Li5Cr2V5O12 (space group P1) by r²SCAN+U → volume 8.9 Å³ per atom
monoclinic MgSrB2O5 (space group P21/c, monoclinic) by DFT-r2SCAN → highest polar longitudinal frequency 1484 cm-1
monoclinic C10H12BrNO3 (space group P21, monoclinic) by r²SCAN+rVV10 → elastic constant (C46) 0.5 GPa
rhombohedral Ge4TeSe3 (space group R3m, rhombohedral) by r²SCAN+rVV10 → mean linear thermal expansion (200 K) 11.4 ppm/K, mean linear thermal expansion (300 K) 11.5 ppm/K, mean linear thermal expansion (400 K) 11.6 ppm/K, mean linear thermal expansion (500 K) 11.6 ppm/K, mean linear thermal expansion (700 K) 11.6 ppm/K, mean linear thermal expansion (1000 K) 11.6 ppm/K
amorphous Si79B21 oxynitride with 40% N by r²SCAN+rVV10 (remark: a learned potential made the glass) → harmonic heat capacity (100 K) 0.218 J/(g K), harmonic heat capacity (150 K) 0.373 J/(g K), harmonic heat capacity (200 K) 0.512 J/(g K), harmonic heat capacity (250 K) 0.633 J/(g K), harmonic heat capacity (300 K) 0.736 J/(g K), harmonic heat capacity (400 K) 0.896 J/(g K)
orthorhombic AgPd4Re (space group Pmmm, orthorhombic) by BEEF-vdW → density of states within about 0.2 eV of the Fermi level 0.726 states/eV per atom
cubic CaTe(100)/cubic BaSnO3(100) junction by r²SCAN+rVV10 → work of separation 0.98 J/m², shortest distance across 2.32 Å, interface dipole 0.29 eV
tetragonal HgMgLi2P2 (space group I-42d, tetragonal) by DFT-r2SCAN → energy of formation -0.62 eV per atom
rhombohedral Fe2SiO4 (space group R-3, rhombohedral) by r²SCAN+U → mean electron mass 5.90 electron masses
tetragonal MnSr2Te2F2 (space group P-4m2, tetragonal), point defect Cu_Mn, site fraction 1/4 by r²SCAN+rVV10 (remark: doubtful: it includes the strain energy of another functional's geometry) → substitution energy 1.54 eV
C20H36N4O4P2S4 (space group P-1) by r²SCAN+rVV10 → mean Bader basin volume (C) 9.4 Å³, mean Bader basin volume (H) 6.4 Å³, mean Bader basin volume (P) 4.6 Å³, mean Bader basin volume (O) 14.4 Å³, mean Bader basin volume (N) 13.7 Å³, mean Bader basin volume (S) 34.6 Å³
tetragonal Au4Sb (space group I4/m, tetragonal) by DFT-r2SCAN → reflectance (450 nm) 65 %, reflectance (550 nm) 70 %, reflectance (633 nm) 72 %, reflectance (650 nm) 72 %
hollandite Cr4KO8 by r²SCAN+U → field gradient Vzz (K) 2.93 ×10²¹ V/m², field gradient's asymmetry (K) 0.00, quadrupole coupling size (K) 4.28 MHz, highest NQR line (K) 2.14 MHz, field gradient Vzz (Cr) -4.20 ×10²¹ V/m², field gradient's asymmetry (Cr) 0.86
hexagonal NbYN2 (space group P63/mmc, hexagonal), holes by r²SCAN + spin-orbit coupling (remark: The undoped crystal's own electrons and holes change the coefficient by 10 μV/K or more up to 10¹⁸ per cm³ at 300 K, up to 10¹⁹ at 600 K and up to 10²⁰ at 900 K, and the second set's often at heavier doping and lower temperature too. Those values hang on the gap, and on giving electrons and holes the same relaxation time. r2SCAN usually makes a gap too narrow. HSE06 gives these bands a gap of 0.35 eV) → Seebeck coefficient at 300 K (doping 1e+18 per cm³) 112 μV/K, Seebeck coefficient at 300 K (doping 1e+19 per cm³) 114 μV/K, Seebeck coefficient at 300 K (doping 1e+20 per cm³) 37 μV/K
tetragonal NiPdGe (space group P4/nmm, tetragonal), ε_biax = +1.5% in the (110) plane, all other strains zero by PET-OMAD-S (machine-learned potential) → lowest optical phonon at the zone centre (negative if imaginary) 80.31 cm⁻¹
orthorhombic Ag3SbS4 (space group Pmn21, orthorhombic) by DFT-r2SCAN → bulk over shear modulus 4.31, longitudinal sound speed 3.68 km/s, transverse sound speed 1.55 km/s, mean sound speed 1.75 km/s, Debye temperature 180 K, minimum lattice thermal conductivity 0.45 W/(m K)
hexagonal GaMgY (space group P-62m, hexagonal), mobile electrons by HSE06 + spin-orbit coupling → Seebeck coefficient at 600 K (doping 1e+18 per cm³) -22 μV/K, Seebeck coefficient at 600 K (doping 1e+19 per cm³) -23 μV/K, Seebeck coefficient at 600 K (doping 1e+20 per cm³) -25 μV/K, Seebeck coefficient at 600 K (doping 1e+21 per cm³) -39 μV/K
rhombohedral Co3B7O13I (space group R3c, rhombohedral) by r²SCAN+U → mean Bader charge (Co) 1.38 e, mean Bader charge (B) 2.44 e, mean Bader charge (O) -1.59 e, mean Bader charge (I) -0.51 e
Rb3I2Br (space group Immm) by r²SCAN+rVV10 → mean electron mass 0.36 electron masses
In2GeS4 (space group Pnma), holes by HSE06 + spin-orbit coupling → Seebeck coefficient at 900 K (doping 1e+18 per cm³) 654 μV/K, Seebeck coefficient at 900 K (doping 1e+19 per cm³) 458 μV/K, Seebeck coefficient at 900 K (doping 1e+20 per cm³) 263 μV/K, Seebeck coefficient at 900 K (doping 1e+21 per cm³) 65 μV/K
BeH2 (space group I-42d) by PET-OMAD-S+D3(BJ) (machine-learned potential) → volume 7.1 Å³ per atom [experiment: BeH2 (Ibam): volume = 8.09 Å³/atom (diffraction)]
orthorhombic BaNaP3O9 (space group P212121, orthorhombic), at a temperature of 300 K by DFT-r2SCAN → frequency below which heat is carried (50%) 36 cm-1
orthorhombic Pd2Ti2SiGe (space group Pmn21, orthorhombic) by v2-sregTM (remark: doubtful: the average over energy may be far from the value at the Fermi level itself, and can even change the other way) → density of states within about 0.4 eV of the Fermi level 0.450 states/eV per atom
cubic Mo7Hf (space group Im-3m, cubic) by DFT-r2SCAN → permittivity at 633 nm (ε1) -2.5, permittivity at 633 nm (ε2) 33